Calculated properties

Crystal; Space group; Case; Functional; Result; experiment
Ta5Mo4Pt; P4/mmm; -; r²SCAN; "Bader partial charge averaged over Ta sites 0.75 e; Bader partial charge averaged over Mo sites -0.56 e; Bader partial charge averaged over Pt sites -1.54 e"; -
MgCdY6In4; P4/mmm; -; r²SCAN; wavenumber of the lowest-lying optical phonon at the Brillouin zone centre (negative if imaginary) 41.04 cm^-1; -
Rb4Sr2ZrNbO7N; Pc; -; an estimate of Ce³⁺'s light (r2SCAN+U ΔSCF and a learned potential's force constants); "estimated Ce³⁺ Stokes shift 0.33 eV; est. emission FWHM per band (Ce³⁺ doublet, 300 K) 242 meV"; -
KRbAuBr3I; Pm; -; HSE06; calculated band-gap energy 0.00 eV; -
Y3AlO6; R-3; at 600 K; r²SCAN; "κ_lat (a axis) 4.8 W/mK; lattice thermal conductivity along the b axis 4.8 W/mK; lattice thermal conductivity along [001] 4.2 W/mK"; -
Ba2TaO4; I4/mmm; uniaxial [001] strain of +0.8%; PBEsol; "density of states within about 0.2 eV of the Fermi energy 0.310 states/eV per atom; energy relative to the unstrained structure 0.619 meV atom⁻¹; uniaxial stress (+ tensile, − compressive) 1.281 GPa"; -
In4GeSb2Te; I-42m; -; r2SCAN+rVV10; "energy above hull (E_hull) 6 meV atom⁻¹; crystal binding energy relative to isolated atoms 3.05 eV/atom; D_calc 5.60 g cm⁻³; DFT+SOC formation energy -0.205 eV/atom"; -
SrTcH9; P63/mmc; -; r²SCAN; "in-plane (ab) hole effective mass 1.1 m0; m_h* (∥ c) 0.72 m0"; -
CoPtAl5; Cm; -; PBEsol; θ_D from the mean sound velocity 399.7 K; -
NaCoTiSe3; P21/m; -; r2SCAN shifted to the HSE06 gap; "calculated excess of the optical onset over the energy gap 0.18 eV; E_onset (direct absorption, α = 10/μm) 1.27 eV; optical absorption coefficient for vertical transitions at a wavelength of 589 nm 32 per μm; limiting efficiency of a 0.5-micrometre-thick solar cell based on the direct absorption spectrum 23.3 %"; -
ScIn3C3; P63/mmc; -; r2SCAN+rVV10; CBM effective mass 0.11 m0; -
Zr2GeAsTe2; P-4m2; -; rVV10; formation energy per atom -0.75 eV/atom; -
Li3TaO4; P2/c; -; r²SCAN; volume 9.3 Å³ per atom; volume = 9.40 Å³/atom (diffraction)
lithium metasilicate; Cc; -; DD-r2SCANH+SOC; calculated minimum direct band gap 9.709 eV; -
zirconium(IV) sulfide; P63mc; at T = 300 K; r2SCAN+rVV10; "κ_lat (a axis) 15 W/mK; lattice thermal conductivity along the b axis 15 W/mK; lattice thermal conductivity along [001] 2.3 W/mK"; ZrS2 (P-3m1): thermal conductivity = 2.22 W/(m K)
CdGe2Se; Pmn21; -; HSE06; volume 25.9 Å³ per atom; -